SrNb4O6 [P4/mmm, No. 123], at 600 K by DFT (r2SCAN) → frequency at which the normalised accumulated lattice thermal conductivity reaches 50% 225 cm⁻¹, frequency at which the normalised accumulated lattice thermal conductivity reaches 90% 582 cm⁻¹
Rb2AgInCl6 [R-3, No. 148] by r²SCAN+rVV10 → energy above the convex hull 0.0 meV atom⁻¹, cohesive energy 3.23 eV/atom, ρ_calc 3.69 g/cc
A-type La2O3, Ge on the La site paired with N on the O site by DFT (r2SCAN) (remark: some electrons of Ge_La–N_O(-4) may be the host's own) → pairing energy for Ge(La)′′′ + N(O)′ → (Ge(La)–N(O))′′′′ (positive if bound) 0.30 eV
KTaN2 [I-42d, No. 122] by DFT (r2SCAN) → ρ_calc 5.590 g/cc, nearest-neighbor distance averaged over all atoms 2.175 angstrom, a-axis lattice constant 5.840 angstrom, c 8.641 angstrom, ⟨dNN⟩ (K site, 4-fold coordination) 2.890 angstrom
TiPN3 [P-1, No. 2] by DFT (r2SCAN) → effective hole mass along a direction 9 degrees from the crystallographic b axis 0.67 m_0, hole effective mass at 10° from the a axis 1.6 m_0, mh* (8° from c*) 3.7 m_0
Pt9Cu3B5 [P-62m, No. 189] by r²SCAN + SOC (remark: The undoped crystal's own electrons and holes change the coefficient by 10 μV/K or more up to 10²¹ per cm³ at 300 K, up to 10²¹ at 600 K and up to 10²¹ at 900 K, and the second set's often at heavier doping and lower temperature too. Those values, of which some even have their sign reversed, hang on the overlap, and on giving electrons and holes the same relaxation time. r2SCAN can close a real gap. HSE06 gives these bands no gap) → Seebeck coefficient at zero doping and 300 K with 1/τ(E) ∝ DOS(E) -16 uV/K, Seebeck coefficient at zero doping and 600 K with 1/τ(E) ∝ DOS(E) -26 uV/K, Seebeck coefficient at zero doping and 900 K with 1/τ(E) ∝ DOS(E) -32 uV/K
LaPtAsO6 [P312, No. 149] by MACE-MPA-0 (machine-learned potential) (remark: without LO-TO splitting) → highest optical phonon frequency at Γ 649 cm⁻¹
Dy3InC [Pm-3m, No. 221] by DFT (r2SCAN) → CIELAB lightness L* 73, CIELAB a* 1, CIE b* -4, CIE 1976 a,b chroma 4
KPbCuBr5 [C2/c, No. 15] by r²SCAN+U+rVV10 → net spin moment 0.0 Bohr magnetons per atom
Ti2RhN [R-3m, No. 166] by DFT (r2SCAN) → bulk resistivity times mean free path along the axis where the product is largest 17.6 ×10⁻¹⁶ Ω m²
tetragonal AgGaS2, Ga interstitial by r²SCAN with HSE06 band edges (remark: further charges may be stable) → (3+/1+) charge transition level above the VBM 0.50 eV, (3+/1+) charge transition level below the CBM 1.75 eV
amorphous-SiO2/mostly crystalline HfO2 interface with a layer of samarium oxide by r²SCAN with HSE06's opening (remark: a learned potential made the glass; 4f levels left out) → calculated slab Eg 4.890 eV
Ta3Fe3BiSb2(0001) surface [P3m1, No. 156], no spin by DFT (r2SCAN) (remark: may be polar) → surface energy 1.8 J/m2
Y2NbIr3 [P63/mmc, No. 194], Sc on the Nb site, 1 in 6 by DFT (r2SCAN) → substitution energy -0.4 eV
B4 MgO by PET-MAD-S 1.6 (machine-learned potential) → average volume per atom 12 Å³/atom [experiment: MgO (Fm-3m): volume = 9.34 Å³/atom (diffraction)]
MgNi4As2 [P42/mnm, No. 136] by DFT (r2SCAN) → real part of the dielectric function at 633 nm -3.6, imaginary part of the dielectric constant at a wavelength of 633 nm 15
RbAgSe [P4/nmm] by DFT (PBEsol) → lowest optical phonon frequency at Γ (imaginary shown as negative) 32.63 cm⁻¹
MgInRhO4 [P4122, No. 91], at 300 K by DFT (r2SCAN) → κ_lat 24 W m⁻¹ K⁻¹, isotopically pure κph 24 W m⁻¹ K⁻¹, phonon thermal conductivity for a grain size of 100 nm 9.3 W m⁻¹ K⁻¹, phonon thermal diffusivity 9.0 mm²/s, constant-volume heat capacity 2.66 MJ/(m³ K), anharmonic phonon linewidth as a percentage of phonon frequency (weighted by heat capacity) 0.70
SiAs4Se8 [F-43m, No. 216], As vacancy, in the growth that favours it most by r²SCAN+rVV10 with HSE06 band edges (remark: further charges may be stable) → E_form (EF at midgap) 0.84 eV
ScRuSb [P-62m, No. 189] by DFT (r2SCAN) → average interband contribution to Im(ε) in the 800–2500 nm range 18
CoCu5Al4 [C2/m] by DFT (r2SCAN) → a-axis lattice constant 11.87 angstrom, b lattice parameter 4.030 angstrom, c 6.808 angstrom
Cs2US2F2 [C2/m, No. 12] by r²SCAN+rVV10 → occupation n_5p per Cs atom 5.9, barycentre of the filled part of the Cs 5p band referenced to the valence band edge Ev -8.81 eV, occupation n_6d per U atom 1.7, barycentre of the filled part of the U 6d band referenced to the valence band edge Ev -3.90 eV, occupation n_5f per U atom 2.8, barycentre of the filled part of the U 5f band referenced to the valence band edge Ev -0.84 eV
Ni3VSb2(PO4)6 [R3, No. 146] by r²SCAN+U → V-site Vzz -0.128 ×10²¹ V/m², EFG asymmetry (V) 0.00, magnitude of the V quadrupole coupling constant 0.161 MHz, highest NQR transition frequency for V 0.034 MHz
C14H15ClN2O2S [P-1, No. 2] by r²SCAN+rVV10 shifted to the HSE06 gap → n (λ = 589 nm, E at 42° to c) 1.75, n(589 nm) at 42° from the b axis 1.83, n(589 nm) at 23° from the a axis 1.91